DFT results

DFT (r2SCAN) predicts that HfNiSi (Pnma) has an isochoric heat capacity (50 K) of 14.1 J/(mol K), an isochoric heat capacity (100 K) of 37.2 J/(mol K), an isochoric heat capacity (200 K) of 59.1 J/(mol K), an isochoric heat capacity (298 K) of 66.6 J/(mol K), an isochoric heat capacity (600 K) of 72.6 J/(mol K) and an isochoric heat capacity (1000 K) of 74.1 J/(mol K).
r2SCAN+U gives NiGa2TeO6 (C2/c) an isochoric heat capacity (50 K) of 28 J/(mol K), an isochoric heat capacity (100 K) of 80 J/(mol K), an isochoric heat capacity (200 K) of 151 J/(mol K), an isochoric heat capacity (298 K) of 190 J/(mol K), an isochoric heat capacity (600 K) of 231 J/(mol K) and an isochoric heat capacity (1000 K) of 242 J/(mol K).
DFT (r2SCAN) predicts that Ti4GeSi7 (I212121) has an isochoric heat capacity (50 K) of 22 J/(mol K), an isochoric heat capacity (100 K) of 109 J/(mol K), an isochoric heat capacity (200 K) of 220 J/(mol K), an isochoric heat capacity (298 K) of 259 J/(mol K), an isochoric heat capacity (600 K) of 288 J/(mol K) and an isochoric heat capacity (1000 K) of 295 J/(mol K).
r2SCAN+rVV10 predicts that YAlSe3 (Cmc21) has an isochoric heat capacity (50 K) of 41.5 J/(mol K), an isochoric heat capacity (100 K) of 78.5 J/(mol K), an isochoric heat capacity (200 K) of 107.0 J/(mol K), an isochoric heat capacity (298 K) of 116.0 J/(mol K), an isochoric heat capacity (600 K) of 122.5 J/(mol K) and an isochoric heat capacity (1000 K) of 124.0 J/(mol K).
DFT (r2SCAN) gives FePd5 (Cmmm) an isochoric heat capacity (50 K) of 46.2 J/(mol K), an isochoric heat capacity (100 K) of 103.2 J/(mol K), an isochoric heat capacity (200 K) of 135.6 J/(mol K), an isochoric heat capacity (298 K) of 142.8 J/(mol K), an isochoric heat capacity (600 K) of 148.2 J/(mol K) and an isochoric heat capacity (1000 K) of 148.8 J/(mol K).
DFT (r2SCAN) gives sodium hydrogen selenate (NaHSeO4) (P21/c) an isochoric heat capacity (50 K) of 28.0 J/(mol K), an isochoric heat capacity (100 K) of 59.5 J/(mol K), an isochoric heat capacity (200 K) of 95.9 J/(mol K), an isochoric heat capacity (298 K) of 116.9 J/(mol K), an isochoric heat capacity (600 K) of 147.0 J/(mol K) and an isochoric heat capacity (1000 K) of 160.3 J/(mol K).
r2SCAN+rVV10 gives Rb3I2Cl (P-3m1) an isochoric heat capacity (50 K) of 104.4 J/(mol K), an isochoric heat capacity (100 K) of 135.6 J/(mol K), an isochoric heat capacity (200 K) of 145.8 J/(mol K), an isochoric heat capacity (298 K) of 148.2 J/(mol K), an isochoric heat capacity (600 K) of 149.4 J/(mol K) and an isochoric heat capacity (1000 K) of 149.4 J/(mol K).
DFT (r2SCAN) predicts that ruthenium disulfide (RuS2) (Pnnm) has an isochoric heat capacity (50 K) of 4.8 J/(mol K), an isochoric heat capacity (100 K) of 22.8 J/(mol K), an isochoric heat capacity (200 K) of 51.0 J/(mol K), an isochoric heat capacity (298 K) of 62.4 J/(mol K), an isochoric heat capacity (600 K) of 71.4 J/(mol K) and an isochoric heat capacity (1000 K) of 73.5 J/(mol K). In experiments on RuS2 (Pa-3), the heat capacity is 60.81 J/(mol K) (powder, 298.15 K, adiabatic calorimetry).
DFT (r2SCAN) gives Na2Ba2B10O17(OH)2 (C2) an isochoric heat capacity (50 K) of 74 J/(mol K), an isochoric heat capacity (100 K) of 178 J/(mol K), an isochoric heat capacity (200 K) of 340 J/(mol K), an isochoric heat capacity (298 K) of 469 J/(mol K), an isochoric heat capacity (600 K) of 690 J/(mol K) and an isochoric heat capacity (1000 K) of 788 J/(mol K).
r2SCAN+U gives MgFeV(P2O7)2 (P1) an isochoric heat capacity (50 K) of 40 J/(mol K), an isochoric heat capacity (100 K) of 124 J/(mol K), an isochoric heat capacity (200 K) of 252 J/(mol K), an isochoric heat capacity (298 K) of 332 J/(mol K), an isochoric heat capacity (600 K) of 447 J/(mol K) and an isochoric heat capacity (1000 K) of 491 J/(mol K).
r2SCAN+U predicts that α-nickel pyrophosphate (Ni2P2O7) (P21/c) has an isochoric heat capacity (50 K) of 21 J/(mol K), an isochoric heat capacity (100 K) of 68 J/(mol K), an isochoric heat capacity (200 K) of 136 J/(mol K), an isochoric heat capacity (298 K) of 178 J/(mol K), an isochoric heat capacity (600 K) of 236 J/(mol K) and an isochoric heat capacity (1000 K) of 258 J/(mol K).
DFT (r2SCAN) predicts that AgZnPdF6 (C2/c) has an isochoric heat capacity (50 K) of 53.1 J/(mol K), an isochoric heat capacity (100 K) of 110.7 J/(mol K), an isochoric heat capacity (200 K) of 172.8 J/(mol K), an isochoric heat capacity (298 K) of 197.1 J/(mol K), an isochoric heat capacity (600 K) of 216.9 J/(mol K) and an isochoric heat capacity (1000 K) of 221.4 J/(mol K).
r2SCAN+U predicts that Ba3HfV2O9 (C2) has an isochoric heat capacity (50 K) of 52 J/(mol K), an isochoric heat capacity (100 K) of 138 J/(mol K), an isochoric heat capacity (200 K) of 252 J/(mol K), an isochoric heat capacity (298 K) of 304 J/(mol K), an isochoric heat capacity (600 K) of 352 J/(mol K) and an isochoric heat capacity (1000 K) of 366 J/(mol K).
DFT (r2SCAN) gives niobium diphosphide (NbP2) (C2/m) an isochoric heat capacity (50 K) of 5.7 J/(mol K), an isochoric heat capacity (100 K) of 25.8 J/(mol K), an isochoric heat capacity (200 K) of 53.7 J/(mol K), an isochoric heat capacity (298 K) of 63.9 J/(mol K), an isochoric heat capacity (600 K) of 72.0 J/(mol K) and an isochoric heat capacity (1000 K) of 73.8 J/(mol K).
DFT (r2SCAN) predicts that monoclinic barium carbonate (BaCO3) has an isochoric heat capacity (50 K) of 25.0 J/(mol K), an isochoric heat capacity (100 K) of 52.0 J/(mol K), an isochoric heat capacity (200 K) of 71.5 J/(mol K), an isochoric heat capacity (298 K) of 83.0 J/(mol K), an isochoric heat capacity (600 K) of 104.5 J/(mol K) and an isochoric heat capacity (1000 K) of 115.5 J/(mol K). Experimentally, BaCO3 (Pnma) has a heat capacity of 86 J/(mol K) (298 K).
DFT (r2SCAN) gives KNd2CuS4 (Cmcm) an isochoric heat capacity (50 K) of 63.2 J/(mol K), an isochoric heat capacity (100 K) of 126.4 J/(mol K), an isochoric heat capacity (200 K) of 173.6 J/(mol K), an isochoric heat capacity (298 K) of 187.2 J/(mol K), an isochoric heat capacity (600 K) of 196.0 J/(mol K) and an isochoric heat capacity (1000 K) of 198.4 J/(mol K).
DFT (r2SCAN) gives YGeF7 (P21) an isochoric heat capacity (50 K) of 31.5 J/(mol K), an isochoric heat capacity (100 K) of 83.7 J/(mol K), an isochoric heat capacity (200 K) of 150.3 J/(mol K), an isochoric heat capacity (298 K) of 181.8 J/(mol K), an isochoric heat capacity (600 K) of 211.5 J/(mol K) and an isochoric heat capacity (1000 K) of 219.6 J/(mol K).
r2SCAN+rVV10 gives Ag2SnTeSe2 (Cmc21) an isochoric heat capacity (50 K) of 76.8 J/(mol K), an isochoric heat capacity (100 K) of 117.6 J/(mol K), an isochoric heat capacity (200 K) of 139.8 J/(mol K), an isochoric heat capacity (298 K) of 145.2 J/(mol K), an isochoric heat capacity (600 K) of 148.2 J/(mol K) and an isochoric heat capacity (1000 K) of 149.4 J/(mol K).
DFT (r2SCAN) gives Ag2GeSeS2 (Cmc21) an isochoric heat capacity (50 K) of 60.6 J/(mol K), an isochoric heat capacity (100 K) of 97.8 J/(mol K), an isochoric heat capacity (200 K) of 129.6 J/(mol K), an isochoric heat capacity (298 K) of 139.8 J/(mol K), an isochoric heat capacity (600 K) of 147.0 J/(mol K) and an isochoric heat capacity (1000 K) of 148.8 J/(mol K).
DFT (r2SCAN) predicts that La2TiS5 (Pnma) has an isochoric heat capacity (50 K) of 42.4 J/(mol K), an isochoric heat capacity (100 K) of 108.0 J/(mol K), an isochoric heat capacity (200 K) of 165.6 J/(mol K), an isochoric heat capacity (298 K) of 183.2 J/(mol K), an isochoric heat capacity (600 K) of 195.2 J/(mol K) and an isochoric heat capacity (1000 K) of 197.6 J/(mol K).
DFT (r2SCAN) predicts that KNaNdNbO5 (P4/nmm) has an isochoric heat capacity (50 K) of 37.8 J/(mol K), an isochoric heat capacity (100 K) of 90.0 J/(mol K), an isochoric heat capacity (200 K) of 152.1 J/(mol K), an isochoric heat capacity (298 K) of 181.8 J/(mol K), an isochoric heat capacity (600 K) of 211.5 J/(mol K) and an isochoric heat capacity (1000 K) of 219.6 J/(mol K).
DFT (r2SCAN) gives Rb2BiMoO4(PO4) (Ibca) an isochoric heat capacity (50 K) of 86 J/(mol K), an isochoric heat capacity (100 K) of 147 J/(mol K), an isochoric heat capacity (200 K) of 209 J/(mol K), an isochoric heat capacity (298 K) of 244 J/(mol K), an isochoric heat capacity (600 K) of 294 J/(mol K) and an isochoric heat capacity (1000 K) of 312 J/(mol K).
r2SCAN+rVV10 gives indium(III) telluride (In2Te3) (I41md) an isochoric heat capacity (50 K) of 67.0 J/(mol K), an isochoric heat capacity (100 K) of 100.5 J/(mol K), an isochoric heat capacity (200 K) of 117.5 J/(mol K), an isochoric heat capacity (298 K) of 121.5 J/(mol K), an isochoric heat capacity (600 K) of 124.0 J/(mol K) and an isochoric heat capacity (1000 K) of 124.5 J/(mol K). In the lab, In2Te3 (orthorhombic ordered metal-deficient zinc blende, Imm2) shows a heat capacity of 124.7 J/(mol K) (powder, 298.15 K, Tian-Calvet and relaxation calorimetry).
r2SCAN+rVV10 predicts that CH5FO4PSc (P212121) has an isochoric heat capacity (50 K) of 29 J/(mol K), an isochoric heat capacity (100 K) of 73 J/(mol K), an isochoric heat capacity (200 K) of 134 J/(mol K), an isochoric heat capacity (298 K) of 172 J/(mol K), an isochoric heat capacity (600 K) of 234 J/(mol K) and an isochoric heat capacity (1000 K) of 269 J/(mol K).